DFT results

compound	space group	case	method	remark	result	experiment
CsYTeSe	R3m	-	r²SCAN+rVV10	-	hole mass (in the ab plane) 0.51 m_e	-
Ni2ZnHgGa2	Pmmm	1 + 1 superlattice	WC	doubtful: the average over energy may be far from the value at the Fermi level itself, and can even change the other way	density of states within about 0.4 eV of the Fermi level 0.408 states/eV per atom	-
tantalum pentoxide	Cmmm	+1.6% (010) biaxial strain	PBEsol	doubtful: two programs disagree under PBEsol	lowest optical phonon at the zone centre (negative if imaginary) -178.0 cm⁻¹	-
Ti3TaNb4	Immm	-	r2SCAN	-	elastic constant (C11) 190 GPa; elastic constant (C12) 138 GPa; elastic constant (C13) 106 GPa; elastic constant (C22) 183 GPa; elastic constant (C23) 130 GPa; elastic constant (C33) 201 GPa	-
TlCa2BiCl8	P2/m	-	r²SCAN+rVV10	-	nearest neighbours (Ca–Cl) 2.69 Å; nearest neighbours (Bi–Cl) 2.70 Å; nearest neighbours (Tl–Cl) 3.03 Å	-
Zr5Ru4Al	P4/mmm	-	r2SCAN	-	permittivity at 633 nm (ε1) 5.5; permittivity at 633 nm (ε2) 26	-
C18H14N2O	C2/c	-	HSE06	-	calculated band gap 2.63 eV	-
Hf4Fe4Si7	I4/mmm	-	r2SCAN	-	elastic constant (C11) 348 GPa; elastic constant (C12) 96.6 GPa; elastic constant (C13) 68.9 GPa; elastic constant (C33) 364 GPa; elastic constant (C44) 106 GPa; elastic constant (C66) 136 GPa	-
K2LiInP2	Cmce	-	r2SCAN	-	mean Bader charge (K) 0.76 e; mean Bader charge (Li) 0.87 e; mean Bader charge (In) 0.74 e; mean Bader charge (P) -1.56 e	-
Pd3Se2	R32	-	r2SCAN	-	unscreened plasma energy of free electrons 3.42 eV; lowest plasmon 15.00 eV; plasmonic quality −ε1/ε2 at 633 nm 0.24; sunlight absorbed by an opaque piece 40 %; daylight through a 10 nm film 30 %; width of hyperbolic range 0.00 eV	-
Pt	Fm-3m	-	r2SCAN	-	longitudinal speed of sound 4.00 km/s; transverse speed of sound 1.54 km/s; Debye temperature 210 K	longitudinal speed of sound = 3.96 km/s (polycrystal, 293 K), transverse speed of sound = 1.76 km/s (polycrystal), Debye temperature = 225 K (average value)
Na2MgHgF6	R3	-	LDA	doubtful: it includes the strain energy of another functional's geometry	energy of formation -2.88 eV per atom	-
Ba6Bi2PTe	P21/c	-	r²SCAN+rVV10	-	field gradient Vzz (Te) -6.08 ×10²¹ V/m²; field gradient's asymmetry (Te) 0.99	-
C18H15AlCl3P	P-1	-	r²SCAN+rVV10	-	electron density of states mass 6.3 m_e; effective density of conduction states at 300 K 4e+20 per cm³; distance to the next conduction band 0.00 eV; hole mass 16 m_e; hole density of states mass 11 m_e; effective density of valence states at 300 K 8.6e+20 per cm³	-
wurtz-stannite Ag2CdSnS4	-	-	r2SCAN	-	Frohlich coupling (hole) 0.85; Frohlich coupling (electron) 0.37	-
Ba2CaCuGa2F14	C2/c	-	r2SCAN	-	elastic constant (C11) 97.6 GPa; elastic constant (C12) 49.7 GPa; elastic constant (C13) 32.4 GPa; elastic constant (C22) 110 GPa; elastic constant (C23) 37.4 GPa; elastic constant (C33) 115 GPa	-
TiVMoCo	P4mm	-	r2SCAN	-	calculated band gap 0.00 eV	-
Mg0.8125Cd0.1875Se/CdS heterostructure, pseudomorphic on InP(001)	-	-	HSE06+SOC	-	electron barrier from the first layer into the second -0.916 eV; hole barrier from the first layer into the second -0.004 eV; calculated first layer's gap 3.011 eV; calculated second layer's gap 2.092 eV	-
BaVO2H	P4/mmm	-	MACE-MPA-0 (machine-learned potential)	without LO-TO splitting	top optical phonon 885 cm⁻¹	-
takedaite (calcium orthoborate)	-	-	DD-r²SCANH	-	excess of the least direct gap over the band gap by DD-r2SCANH 0.02 eV	-
Zr2Mn2Sn	Cmmm	-	r²SCAN+SOC	-	magnetic anisotropy constant 0.33 MJ/m³; magnetic anisotropy energy 0.10 meV per magnetic atom	-
SrLa2Bi9	P4/mmm	neutral native lanthanum interstitial, 24-atom supercell, referenced to the pure elements	PBEsol	doubtful	defect formation energy 1.41 eV	-
NaBaSbS3	P21/c	-	r²SCAN+rVV10	-	electron mass (at 2° from a) 0.25 m_e; electron mass (along b) 2.2 m_e; electron mass (at 2° from the normal to the ab plane) 3.9 m_e	-
ZnWF6	R-3	-	r²SCAN+U	-	Curie Weiss temperature -1.0 K	-
Cu3Au-type Pd3Pb(111) surface	-	slab: large	r2SCAN	-	adsorption energy of H by r2SCAN -0.76 eV; adsorption energy of S by r2SCAN -1.06 eV; adsorption energy of H less that of S by r2SCAN 0.31 eV	-
SrCa3Si4	Pmm2	-	phonons alone in PBEsol, at 300 K	-	mean free path of electrons at 300 K 7.7 nm	-
Cs2CeSe2Cl2	I4/mmm	-	r²SCAN+rVV10	-	energy of formation -2.06 eV per atom	-
BiBO3	P21/c	Si on B's site	r²SCAN with HSE06 band edges	-	transition level above valence band (+1/0) 3.26 eV; transition level below conduction band (+1/0) 1.16 eV; transition level above valence band (0/-1) 3.49 eV; transition level below conduction band (0/-1) 0.93 eV	-
MgHgSn2P4	I-4	Sn vacancy, site 2d at 0 0.5 0.75	r²SCAN+rVV10 with HSE06 band edges	-	emission width at 300 K (electron capture at charge +1) 0.23 eV	-
low quartz (silica)	-	pair made of a carbon-on-oxygen substitution and a carbon-on-oxygen substitution	HSE06	C_O–C_O(-2) has rearranged away from the named sites	net spin moment (charge -2) 0 μB	-
silver sulfite	P21/c	p-type conduction	r²SCAN+SOC	-	Seebeck coefficient at 600 K (doping 1e+18 per cm³) 716 μV/K; Seebeck coefficient at 600 K (doping 1e+19 per cm³) 518 μV/K; Seebeck coefficient at 600 K (doping 1e+20 per cm³) 321 μV/K; Seebeck coefficient at 600 K (doping 1e+21 per cm³) 139 μV/K	-
Pd3Ag3Au2	Pmmm	-	r2SCAN	-	bulk modulus 143 GPa	-